According to r2SCAN with spin–orbit coupling, CoCuHfZr [F-43m] has a net spin magnetization of 0.07 T.
At the r2SCAN with spin–orbit coupling level, Fe3Ni [I4/mmm] shows a net spin magnetization of 2.27 T.
At the r2SCAN with spin–orbit coupling level, AuCr2Te4 [Fd-3m] shows a net spin magnetization of 0.35 T.
At the r2SCAN with spin–orbit coupling level, KGd(SeO4)2 [P-3m1] shows a net spin magnetization of 0.38 T.
At the r2SCAN with spin–orbit coupling level, FeGe2Sc6 [P-62m] shows a net spin magnetization of 0.06 T.
According to r2SCAN with spin–orbit coupling, AlFeNi14 [Amm2] has a net spin magnetization of 0.81 T.
According to r2SCAN with spin–orbit coupling, Ca2Ge4MnPd3 [P-4m2] has a net spin magnetization of 0.21 T.
According to r2SCAN with spin–orbit coupling, Ni9Sr2Y [R-3m] has a net spin magnetization of 0.16 T.
According to r2SCAN with spin–orbit coupling, Co2NiRh [I-4m2] has a net spin magnetization of 1.40 T.
At the r2SCAN with spin–orbit coupling level, Co14FeGe [P4/mmm] shows a net spin magnetization of 1.83 T.
At the r2SCAN with spin–orbit coupling level, MnRhPd14 [Amm2] shows a net spin magnetization of 0.54 T.
According to r2SCAN with spin–orbit coupling, Mn3VZr2 [P6_3/mmc] has a net spin magnetization of 0.47 T.
At the r2SCAN with spin–orbit coupling level, Co5Ge3Zn [P6_3/mcm] shows a net spin magnetization of 0.50 T.
According to r2SCAN with spin–orbit coupling, CoPdSnTi [I-4m2] has a net spin magnetization of 0.22 T.
In the lab, CrSBr (Pmmn) shows a saturation moment per atom of 0.9167 μB (orthorhombic layered van der Waals, single crystal, in a saturating field, magnetization). At the r2SCAN with spin–orbit coupling level, CrSBr [Pmmn] shows a net spin magnetization of 0.52 T.
At the r2SCAN with spin–orbit coupling level, Co2Ni [Immm] shows a net spin magnetization of 1.59 T.
At the r2SCAN with spin–orbit coupling level, CoIrRh2 [I-4m2] shows a net spin magnetization of 0.60 T.
According to r2SCAN with spin–orbit coupling, Fe4Ni5Pt4 [I4/m] has a net spin magnetization of 1.27 T.
At the r2SCAN with spin–orbit coupling level, Fe4Pd3Pt [Pmma] shows a net spin magnetization of 1.47 T.
According to r2SCAN with spin–orbit coupling, Sc2Fe3Co [P63/mmc] has a net spin magnetization of 0.92 T.
At the r2SCAN with spin–orbit coupling level, F6NbSr [R-3m] shows a net spin magnetization of 0.07 T.
At the r2SCAN with spin–orbit coupling level, Mn3S6V [R3] shows a net spin magnetization of 0.92 T.
At the r2SCAN with spin–orbit coupling level, CoIrSi [Pnma] shows a net spin magnetization of 0.44 T.
At the r2SCAN with spin–orbit coupling level, MnTi2 [I4/mmm] shows a net spin magnetization of 0.30 T.
At the r2SCAN with spin–orbit coupling level, TaCrP [Pnma] shows a net spin magnetization of 0.52 T.
According to r2SCAN with spin–orbit coupling, BaMnO8P2 [P-3] has a net spin magnetization of 0.23 T.
At the r2SCAN with spin–orbit coupling level, TiV2Te6 [C2/m] shows a net spin magnetization of 0.16 T.
According to r2SCAN with spin–orbit coupling, Co4Ge4Y3 [Immm] has a net spin magnetization of 0.11 T.
According to r2SCAN with spin–orbit coupling, Ni4Pt3 [Immm] has a net spin magnetization of 0.61 T.
According to r2SCAN with spin–orbit coupling, CoMoNb6 [I4/mmm] has a net spin magnetization of 0.06 T.
At the r2SCAN with spin–orbit coupling level, BCoPd [Fdd2] shows a net spin magnetization of 0.21 T.
According to r2SCAN with spin–orbit coupling, FeNi5Pt2 [I4/mmm] has a net spin magnetization of 0.89 T.